[r2SCAN meta-GGA] BaCuSn₃ (#107): electron-phonon resistivity at 300 K = 17.0 μΩ·cm
[r2SCAN meta-GGA] Zr₆N (#162): electron-phonon resistivity at 300 K = 90.0 μΩ·cm
[GGA-PBEsol] La₂PtAu (#166): electron-phonon resistivity at 300 K = 16.9 μΩ·cm
[r2SCAN meta-GGA] Y₃Pd₄ (#148): electron-phonon resistivity at 300 K = 34.0 μΩ·cm
[GGA-PBEsol] CuO (P42/mmc), +2.4% uniaxial strain along [001], other dimensions held: electron-phonon resistivity at 300 K = 31.8 μΩ·cm
[r2SCAN meta-GGA] Nb4CN3 (Cmm2): electron-phonon resistivity at 300 K = 20.7 μΩ·cm
[r2SCAN meta-GGA] Ni2HfGa (Fm-3m): electron-phonon resistivity at 300 K = 59.0 μΩ·cm
[r2SCAN meta-GGA] Ni₃Ge₄ (#12): electron-phonon resistivity at 300 K = 23.0 μΩ·cm
[r2SCAN meta-GGA] BaMg₂InGa (#107): electron-phonon resistivity at 300 K = 18.0 μΩ·cm
[GGA-PBEsol] HfPtPdCu (#119): electron-phonon resistivity at 300 K = 9.7 μΩ·cm
[GGA-PBEsol] ZrNi₂Si₂ (#139), +1.5% uniaxial strain along [001]: electron-phonon resistivity at 300 K = 12.3 μΩ·cm
[r2SCAN meta-GGA] SiW (#129): electron-phonon resistivity at 300 K = 15.0 μΩ·cm
[r2SCAN meta-GGA] TiZr2Ru (I4/mmm): electron-phonon resistivity at 300 K = 38.0 μΩ·cm
[PBEsol+SOC] Ti₄WIr₃ (#139): electron-phonon resistivity at 300 K = 41.0 μΩ·cm
[GGA-PBEsol] Zr₂PdH₂ (#139): electron-phonon resistivity at 300 K = 34.1 μΩ·cm
[r2SCAN meta-GGA] TiNbVW (F-43m): electron-phonon resistivity at 300 K = 31.1 μΩ·cm
[GGA-PBEsol] YCuAs (P-6m2): electron-phonon resistivity at 300 K = 36.5 μΩ·cm
[GGA-PBEsol] Ca₅Ga (#123): electron-phonon resistivity at 300 K = 21.5 μΩ·cm
[PBEsol+SOC] Ca₂Pt₃ZnSi₄ (#115): electron-phonon resistivity at 300 K = 26.0 μΩ·cm
[GGA-PBEsol] Zr2BTe (P63/mmc): electron-phonon resistivity at 300 K = 35.1 μΩ·cm
[GGA-PBEsol] AlB2-type tantalum diboride: electron-phonon resistivity at 300 K = 9.5 μΩ·cm [measured: resistivity = 14 μΩ cm]
[GGA-PBEsol] ZrRuAl (P-62m): electron-phonon resistivity at 300 K = 58.5 μΩ·cm
[r2SCAN meta-GGA] Pt₅Cu (#189): electron-phonon resistivity at 300 K = 41.8 μΩ·cm
[r2SCAN meta-GGA] Zr₂HfN₃ (#71): electron-phonon resistivity at 300 K = 16.8 μΩ·cm
[GGA-PBEsol] Ni₂MnGa (#139): electron-phonon resistivity at 300 K = 7.4 μΩ·cm [measured: Ni2MnGa (phase not stated): resistivity = 80 μΩ cm (magnetic shape memory material, martensitic state)]
[GGA-PBEsol] TaNbWMo₃ (#6), on the lattice of TaNbWRu3: electron-phonon resistivity at 300 K = 4.5 μΩ·cm
[r2SCAN meta-GGA] 3R-calcium disilicide: electron-phonon resistivity at 300 K = 42.0 μΩ·cm [measured: resistivity = 33.2 μΩ cm (3-layer polytype, polycrystal, 273 K)]
[GGA-PBEsol] Zn3InO4 (I-42m): electron-phonon resistivity at 300 K = 34.2 μΩ·cm
[GGA-PBEsol] TiMo2Ir (F-43m): electron-phonon resistivity at 300 K = 48.5 μΩ·cm
[GGA-PBEsol] Ti6AgGe (P-6m2) (remark: doubtful): electron-phonon resistivity at 300 K = 106.5 μΩ·cm
[r2SCAN meta-GGA] D022-TiGa₃: electron-phonon resistivity at 300 K = 12.0 μΩ·cm
[r2SCAN meta-GGA] LaCo₂GeSi (#107): electron-phonon resistivity at 300 K = 19.6 μΩ·cm